Simulation summary

Y4RhIr (space group C2/c, #15) was studied in DFT-r2SCAN, where its volumetric mass density equals 7.14 g/cm³.
Holes in YMgTl (space group P-62m) was studied in HSE06 with spin–orbit coupling, where its Seebeck coefficient S at T = 900 K and doping concentration 1e+18 cm⁻³ equals -31 μV/K, its Seebeck coefficient S at T = 900 K and doping concentration 1e+19 cm⁻³ equals -30 μV/K, its Seebeck coefficient S at T = 900 K and doping concentration 1e+20 cm⁻³ equals -19 μV/K and its Seebeck coefficient S at T = 900 K and doping concentration 1e+21 cm⁻³ equals 54 μV/K.
Within r2SCAN+rVV10, BaSrAsCl (space group R3m) is found to have an ab-plane hole mass of 2.5 mₑ and a mh* (∥ c) of 5.7 mₑ.
Within DFT-r2SCAN, NbVS2 (space group Pnma) is found to have a d ln M/d ln V of 5.21 and an inverse volume compressibility of 88.4 GPa.
In experiments on Mg4Ta2O9 (P-3c1), the volume is 10.82 Å³/atom (diffraction). corundum-type Mg4Ta2O9 (space group P-3c1, #165) was studied in DFT-r2SCAN, where its volume per atom equals 11 Å3/atom.
RbCaMnCl6 (space group C2, #5) was studied in r2SCAN+U+rVV10, where its me* at 3° from [101] equals 7.5 mₑ and its me* along b equals 11 mₑ.
A H vacancy defect (Vac(H)) in K2(OH)Br (space group P2_1/m, #11) was studied in r2SCAN with HSE06 band edges (remark: further charges may be stable), where its acceptor level (0/-) above Ev equals 3.45 eV and its acceptor level (0/-) below Ec equals 1.73 eV.
Within DFT-r2SCAN, La5Rh2Au5 (space group C2/m, #12) is found to have an imaginary part of the dielectric constant due to interband transitions at 3 eV of 10 and an imaginary part of the dielectric constant due to interband transitions at 5 eV of 7.1.
Within DFT-r2SCAN, V2RhC (space group R3m) is found to have a volume per atom of 11 Å3/atom.
Within DFT-PBEsol, Nb3Co2In3 (space group P-62m, #189) is found to have a computed band gap of 0.0 eV.
La2TiVO6 (space group P21/c) was studied in r2SCAN+U, where its B/G ratio equals 2.00, its speed of sound (longitudinal) equals 6.60 km/s, its transverse wave speed cT equals 3.61 km/s, its mean sound velocity vm equals 4.03 km/s, its Debye temperature equals 518 K and its theoretical minimum κL equals 1.4 W/(m K).
Within DFT-r2SCAN, Na2AlSi3ON5 (space group Pc, #7) is found to have a rigidity modulus of 108 GPa and an elastic modulus of 269 GPa.
Within r2SCAN+rVV10 shifted to the HSE06 gap, C6H8Cu2Mo3N6O10 (space group P-1) is found to have a static refractive index n(0) of 2.03, an electronic contribution to the dielectric constant of 4.13, a n(589 nm) of 2.15, a long-wavelength Δn of 0.211, a refractive-index anisotropy at 589 nm of 0.281 and a direct optical absorption onset E_onset at 1 μm⁻¹ of 2.71 eV.
Ag3Al2Si2O9 (space group I4_1/amd, #141) was studied in DFT-r2SCAN, where its formation energy from the elements equals -2.0 eV/atom.
Within DFT-r2SCAN, BaBe2CdH8 (space group P-3m1, #164) is found to have an effective mass of electrons of 0.87 mₑ.
Within SevenNet-0 (machine-learned potential), YRhTe (space group F-43m) (remark: without LO-TO splitting) is found to have an ω_max(Γ) of 156 cm⁻¹.
Within HISS, TiCu2Al3 (space group P4/mmm, #123) is found to have an electronic density of states near the Fermi level (within about 0.2 eV) of 0.235 states/eV per atom.
Within r2SCAN+rVV10, amorphous Zn55Sn45 oxide (remark: a learned potential made the glass; this method failed its lab check; its conductivities tend to be low) is found to have an Allen–Feldman thermal conductivity κAF at T = 600 K of 0.921 W/(m K).
Within DFT-r2SCAN, GdLuS3 (space group Cmcm, #63) is found to have a B/G ratio of 2.74, a speed of sound (longitudinal) of 4.41 km/s, a transverse wave speed cT of 2.18 km/s, a mean sound velocity vm of 2.45 km/s, a Debye temperature of 259 K and a theoretical minimum κL of 0.62 W/(m K).
beta-gold monoselenide was studied in r2SCAN+rVV10, where its C11 equals 38.1 GPa, its C12 equals 17.3 GPa, its C13 equals 27.9 GPa, its C22 equals 110 GPa, its C23 equals 31.1 GPa and its C33 equals 48.0 GPa.
SrIr2SnSb (space group P4/nmm) was studied in DFT-r2SCAN, where its imaginary part of the dielectric constant due to interband transitions at 0.5 eV equals 71, its imaginary part of the dielectric constant due to interband transitions at 0.75 eV equals 47, its imaginary part of the dielectric constant due to interband transitions at 1 eV equals 31, its imaginary part of the dielectric constant due to interband transitions at 1.25 eV equals 24, its imaginary part of the dielectric constant due to interband transitions at 1.5 eV equals 18 and its imaginary part of the dielectric constant due to interband transitions at 2 eV equals 12.
Ti2CoAl3 (space group P6_3/mmc, #194) was studied in DFT-r2SCAN, where its incompressibility equals 135 GPa.
BaDyFe2O5 (space group Pmma, #51) was studied in r2SCAN+U, where its rigidity modulus equals 63.3 GPa, its elastic modulus equals 165 GPa, its transverse contraction ratio equals 0.31, its volumetric mass density equals 6.97 g/cm³, its inverse volume compressibility equals 138 GPa and its universal elastic anisotropy index equals 0.99.
the Al0.5625Ga0.4375As0.1875Sb0.8125/CdS0.375Se0.5Te0.125 heterojunction, coherently strained to (110)-oriented GaSb was studied in HSE06 with spin–orbit coupling, where its valence-band offset (Al0.5625Ga0.4375As0.1875Sb0.8125 minus CdS0.375Se0.5Te0.125) equals 1.230 eV, its computed band gap of Al0.5625Ga0.4375As0.1875Sb0.8125 equals 1.178 eV and its computed band gap of CdS0.375Se0.5Te0.125 equals 1.361 eV.